At the r2SCAN+rVV10 level, RbSrBi (Pnma) shows a bulk modulus B$_0$ of 20 GPa.

According to PBEsol, ZnSiN$_2$ (R3m) has a Debye characteristic temperature from elastic data of 666.2 K.

At the r²SCAN level, Ca$_3$HgN (Pm$\bar{3}$m) shows an intraband plasma energy at the r2SCAN level of 3.68 eV, a 300 K resistivity of 8-nm-wide square nanowires calculated with the r²SCAN functional of 32.0 μΩ-cm, a resistivity due to phonon scattering at 77 K, calculated with Ziman's formula of 5.00 μΩ-cm, a phonon-limited (1/ρ)(dρ/dT) at T = 300 K from r2SCAN of 0.359 % per K, a Drude relaxation time at 300 K (r2SCAN) of 13.7 fs and a ρ$_{max}$/ρ$_{min}$ over crystal directions in r2SCAN of 1.

According to EAM (force field), Al (Fm-3m) (at 20 GPa) has a V/N of 14 Å³/atom. In experiments on Al (Fm-3m) at ambient pressure, the volume is 16.41 Å³/atom (diffraction).

According to PBEsol, Li$_2$ZrN$_2$ (P$\bar{3}$m1) has a V/N of 10 Å³/atom.

According to r²SCAN, YCoSn (Pnma) has a theoretical band gap of 0.0 eV.

At the r2SCAN+rVV10 level, K3CuFe2O5 (P1) shows a max. atomic moment of 3.52 Bohr magnetons, a J$_s$ of 0.00 T and an E(lowest non-FM order) − E(FM) of -330 meV per magnetic atom.

According to PBEsol, Ba$_2$ClF$_3$ (Pn$\bar{3}$m) has a CBM effective mass of 0.49 m_0.